Within HSE06, wolframite-type GaTaO₄(011) surface [#13] (O termination above Ga, from the bulk band edges) is found to have an E_vac − E_CBM of 2.86 eV.
Within r²SCAN+rVV10, TlErTe₂ [#166] is found to have a maximum phonon wavenumber of 161 1/cm, a maximum ωLO(Γ) of 161 1/cm, a DOS-weighted average phonon frequency ωav of 82 1/cm, a first-moment Debye temperature of 158 K, a maximum phonon gap width Δω_max of 0 1/cm and a zero-point vibrational energy (ZPVE) of 15.3 meV per atom.
CsNiI3 [P63/mmc] was studied in r²SCAN+U+rVV10 shifted to the HSE06 gap, where its long-wavelength refractive index equals 2.09, its electronic dielectric constant equals 4.35, its real part of the complex refractive index at 589 nm equals 2.21, its optical anisotropy Δn in the long-wavelength limit equals 0.024, its Δn at 589 nm equals 0.026 and its direct absorption onset at α = 1 μm⁻¹ equals 2.85 eV.
Within r²SCAN+U, a randomly substituted solid solution of NiTiₓMn₁₋ₓO₃ (x = 0.5) [#148] is found to have a mean abs. μ_spin in Ni spheres of 1.67 μ_B, a mean abs. μ_spin in Mn spheres of 2.54 μ_B and a mean abs. μ_spin in O spheres of 0.07 μ_B.
Within r²SCAN, Cs₃Ca₂CdF₉ [#164] is found to have a minimum Cd–F interatomic distance of 2.24 angstrom, a minimum Ca–F interatomic distance of 2.25 angstrom and a minimum Cs–F interatomic distance of 3.17 angstrom.
Cr₅B₂P(001) surface [#140] (2 Cr termination above CrB₂) was studied in r²SCAN, where its work function Φ equals 4.20 eV.
Within r²SCAN+rVV10, W₂TiMoTe₈ [#187] (-1.5% strain applied along the [11-20] axis) is found to have a lowest q = 0 optical phonon frequency ν_opt (minus sign if imaginary) of 13.95 1/cm.
Li₂ReF₆ [#136] was studied in r²SCAN, where its net magnetic moment μ equals 0.00 μB per atom.
glassy Sb₄₁Te₅₉ was studied in r²SCAN+rVV10 (remark: a learned potential made the glass), where its density ρ equals 5.85 g cm⁻³.
Within HSE06, ordered Cd₀.₇₅Zn₀.₂₅Se [#160] (at 1 GPa) is found to have a theoretical lowest direct bandgap of 1.596 eV.
In the lab, CsTbCdTe3 (Cmcm) shows a density of 5.883 g/cm³ (orthorhombic, calculated from X-ray cell). Within r²SCAN+rVV10, CsTbCdTe₃ [#63] (remark: 4f levels left out) is found to have an energy above the convex hull of 0.0 meV per atom, a density ρ of 5.89 g cm⁻³ and an E_form (SOC) of -1.296 eV atom⁻¹.
Within SevenNet-l3i5+D3(BJ) (machine-learned potential), a sheet of HBiSe2O6 [Cmc21] (1 layer) is found to have an energy of cleavage of 0.15 J/m2.
an a-SiO₂/mostly crystalline HfO₂ interface with a 75/25 Pr/Sr mixed-oxide layer was studied in r²SCAN with HSE06's opening (remark: a learned potential made the glass; 4f levels left out), where its theoretical band gap of the slab equals 4.838 eV.
Within r²SCAN+rVV10 with HSE06 band edges, selenium-site nitrogen in MgGa₂Se₂S₂ [#166] is found to have a PL band width W(300 K) for electron capture by the 0 state of 0.43 eV.
quadruple perovskite YCu₃Fe₄O₁₂ [#204] was studied in r²SCAN+U, where its Pugh ratio (K/G) equals 2.07, its longitudinal elastic wave velocity (vl) equals 7.75 km s⁻¹, its vt equals 4.20 km s⁻¹, its Debye-averaged speed of sound equals 4.69 km s⁻¹, its Debye characteristic temperature equals 648 K and its minimum lattice contribution to the thermal conductivity equals 1.9 W m⁻¹ K⁻¹.
a hexagonal niobium nitride (10-11)/hexagonal cadmium sulfide (10-10) junction was studied in r²SCAN+rVV10, where its closest atomic contact across the interface equals 2.41 angstrom and its interface dipole equals -0.69 eV.
ScOs₃B₄ [#63] was studied in r²SCAN, where its second-order elastic constant C44 equals 163 GPa, its second-order elastic constant C55 equals 154 GPa and its second-order elastic constant C66 equals 224 GPa.
NiSe₂ [#164] (biaxial ε∥ = +1.2%, (0001) plane) was studied in rVV10, where its lowest q = 0 optical phonon frequency ν_opt (minus sign if imaginary) equals 110.9 1/cm.
BaCa₂Sn(001) surface [#63] (13.5-Å-thick slab) was studied in HSE06, where its theoretical E_gap equals 0.00 eV.
In the lab, C8H7CuIN3 (P-1) shows a volume of 11.83 Å³/atom (298 K, diffraction). Within r²SCAN+rVV10, C₈H₇CuIN₃ [#2] is found to have an atomic volume of 11.1 Å3/atom.
Within HSE06+SOC, holes in Sn2As2Te5 [P-3m1] is found to have a Seebeck coefficient α for a doping density of 1e+18/cm³ at 300 K of 341 uV/K, a Seebeck coefficient α for a doping density of 1e+19/cm³ at 300 K of 269 uV/K, a Seebeck coefficient α for a doping density of 1e+20/cm³ at 300 K of 104 uV/K and a Seebeck coefficient α for a doping density of 1e+21/cm³ at 300 K of 35 uV/K.
SrCa2Bi2 [P-3m1] was studied in r²SCAN+rVV10 shifted to the HSE06 gap, where its theoretical E_onset − Eg equals 0.30 eV, its direct absorption onset at α = 10 μm⁻¹ equals 2.16 eV, its α at 589 nm (direct transitions only) equals 4.4 per μm and its ideal solar conversion efficiency of a 0.5 micron thick PV cell without phonon-assisted absorption equals 25.0 %.
Within r²SCAN, Ba₃Al₅ [#194] is found to have a superconducting Tc (mu* = 0.10) of 7.2 K and a superconducting Tc (mu* = 0.16) of 4.7 K.
GaAlO₃(100) surface [#33] (3 O termination above 2 O, from the bulk band edges) was studied in r²SCAN, where its E_vac − E_CBM equals 3.62 eV.